Calculations on TaO2 (P21/c) with HSE06 hybrid DFT yield a calculated least direct gap of 0.79 eV. In the lab, TaO2 (P42/mnm) shows a band gap of 0.3 eV (film, spectroscopic ellipsometry). Calculations on Ti₃Mn₃MgCuO₁₂ (P1) with r2SCAN meta-GGA yield a calculated least direct gap of 0.17 eV. With r2SCAN meta-GGA, we obtain for KYSe2 (Fd-3m) a calculated least direct gap of 2.14 eV. With HSE06 hybrid DFT, we obtain for LuNa₃Sb₂ (Pn3̄m) a calculated least direct gap of 1.87 eV. With HSE06 hybrid DFT, we obtain for Rh₂BeO₄ (Fd3̄m) a calculated least direct gap of 3.12 eV. Calculations on Ba2LaNbO6 (C2/m) with HSE06 hybrid DFT yield a calculated least direct gap of 4.67 eV. With HSE06 hybrid DFT, we obtain for Al₃BO₆ (P31m) a calculated least direct gap of 8.09 eV. With HSE06 hybrid DFT, we obtain for Hf₂BiRbO₆ (R3) a calculated least direct gap of 5.15 eV. Calculations on InBiO₃ (Pna2₁) with HSE06 hybrid DFT yield a calculated least direct gap of 4.37 eV, a calculated band gap with spin-orbit coupling of 3.84 eV, a density of 8.71 g/cm³ and an energy above competing phases of 44 meV/atom. Calculations on ordered Sr₀.₅Ca₀.₅O (R3̄m) with HSE06 hybrid DFT yield a calculated least direct gap of 5.18 eV. With r2SCANh, we obtain for HgHfB₂O₆ (P1) a calculated least direct gap of 3.59 eV, a density of 7.46 g/cm³ and an energy above competing phases of 125 meV/atom. With HSE06 hybrid DFT, we obtain for TlGeBrF₂ (P2₁/m) a calculated least direct gap of 3.94 eV. Calculations on SrCs₂I₂Cl₂ (I4/mmm) with HSE06 hybrid DFT yield a calculated least direct gap of 5.26 eV. With HSE06 hybrid DFT, we obtain for Zn₂BaSb₂ (Pnma) a calculated least direct gap of 0.23 eV. With HSE06 hybrid DFT, we obtain for HfTa2O6 (P42/mnm) a calculated least direct gap of 0.98 eV. With HSE06 hybrid DFT, we obtain for Lu₂CaPo₄ (Imma) a calculated least direct gap of 1.01 eV. With r2SCAN+rVV10, we obtain for FeMnCsP₂ (Cmme) a calculated least direct gap of 0.89 eV. Calculations on PdMnK₂I₆ (P2₁/c) with r2SCAN+rVV10 yield a calculated least direct gap of 0.85 eV. Calculations on OsSi₄P₄ (P1) with HSE06 hybrid DFT yield a calculated least direct gap of 2.58 eV. With r2SCAN+rVV10, we obtain for PuSrCl₄ (C2/c) a calculated least direct gap of 0.63 eV. With r2SCAN+rVV10, we obtain for BiNa₂SbSe₄ (P2/m) a calculated least direct gap of 1.29 eV. Calculations on SrZnO2 (P3121) with HSE06 hybrid DFT yield a calculated least direct gap of 3.86 eV. As measured, SrZnO2 (Pnma) has a band gap of 3.95 eV (nanostructure, optical absorption edge). Calculations on LuSiSe₃ (R3̄) with r2SCAN+rVV10 yield a calculated least direct gap of 1.88 eV. Calculations on LiAsO₃ (R3c) with r2SCANh yield a calculated least direct gap of 3.42 eV and a density of 5.15 g/cm³. In experiments on LiAsO3 (C2/c), the density is 3.66 g/cm³ (single crystal, pycnometry). With HSE06 hybrid DFT, we obtain for Sn₂ZnCaSr₂ (Pmc2₁) a calculated least direct gap of 0.21 eV and a density of 4.64 g/cm³. Calculations on Mg2Al2SbN5 (P1) with HSE06 hybrid DFT yield a calculated least direct gap of 3.45 eV. Calculations on Ca₃AsCl₃ (Pm3̄m) with r2SCAN+rVV10 yield a calculated least direct gap of 2.12 eV. Calculations on Fe₅Li₂S₈ (P2) with r2SCAN meta-GGA yield a calculated least direct gap of 0.63 eV. With HSE06 hybrid DFT, we obtain for Tl₂RbF₇ (I4/mmm) a calculated least direct gap of 3.61 eV. With DFT (PBEsol), we obtain for LiAl2Se3I (Cm) a calculated least direct gap of 2.28 eV. With r2SCAN+D4, we obtain for Al₂BiTe₂ (R3̄m) a calculated least direct gap of 0.77 eV. Calculations on IrLiF₄ (P2₁/c) with HSE06 hybrid DFT yield a calculated least direct gap of 3.32 eV.